Calculated properties

Calculations on ZrCl2 (Pnma, no. 62) with r2SCAN+D3 yield a density of 4.00 g/cm³ and an energy above competing phases of 45 meV/atom.

With PBEsol, we obtain for tr3-CaSi2 (under 1 GPa) a phonon-limited resistivity at 300 K of 34.0 μΩ cm. Experiment gives CaSi2 (3-layer polytype, R-3m) at ambient pressure a resistivity of 33.2 μΩ cm (polycrystal, 273 K).

Calculations on BaHfTe3 (Pnma, no. 62) with HSEsol yield a calculated least direct gap of 0.78 eV, a density of 6.98 g/cm³ and an energy above competing phases of 48 meV/atom.

With r2SCAN+rVV10, we obtain for Ti(SO3)(SO4) (P3, no. 143) an electron self-trapping energy of 0.66 eV and a depth of the self-trapped electron's level of 1.56 eV.

Calculations on LiSrSb (Pnma) with PBE yield a calculated least direct gap of 0.71 eV.

With PBEsol, we obtain for wurtzite GaN a lowest optical phonon at the zone centre (negative if imaginary) of 137.9 cm⁻¹, a mean lattice thermal conductivity at 300 K of 222.2 W/(m K), a lattice thermal conductivity across the c axis at 300 K of 225.6 W/(m K), a lattice thermal conductivity along the c axis at 300 K of 215.5 W/(m K) and a mean lattice thermal conductivity at 300 K with a single isotope of each element of 300.3 W/(m K). Measurements on it find a thermal conductivity of 210 W/(m K) (hexagonal), a thermal conductivity of 2 W/(cm K), or 200 W/(m K) (single crystal, 1e+18 carriers per cm³, in the basal plane, 298 K, n-type, laser flash) and a thermal conductivity of 200 W/(m K) (along c).

With r2SCAN+rVV10, we obtain for CuZn(OH)2F2 (Fdd2, no. 43) a volume of 8.7 Å³/atom.

Calculations on LaMn2SiP (I4mm, no. 107) with r2SCAN yield an energy of formation of -0.82 eV/atom.

Calculations on 2H-SnS2 ((0001) plane strained biaxially by -1%) with PBE+D3(BJ) yield a bulk modulus of 38 GPa. As measured, SnS2 (berndtite, P-3m1) has a bulk modulus of 29 GPa (single crystal, isothermal, linear P-V fit to 5 GPa, static compression).

Calculations on YIr2Al (R-3m) with PBEsol with the coupling to phonons yield a Sommerfeld coefficient γ of 6.79 mJ/(mol K²).

With r2SCAN+rVV10, we obtain for In3AlAs2P2 (Pmc21, no. 26) a density of 4.79 g/cm³, an energy above competing phases of 26 meV/atom and a cohesive energy of 3.54 eV/atom.

Calculations on KLiMn2O4 (C2/m, no. 12) with r2SCAN+U+rVV10 yield a largest atomic moment of 3.29 μB, a magnetisation of 0.00 T and a lead of parallel spins over the best other order of -62.8 meV per magnetic atom.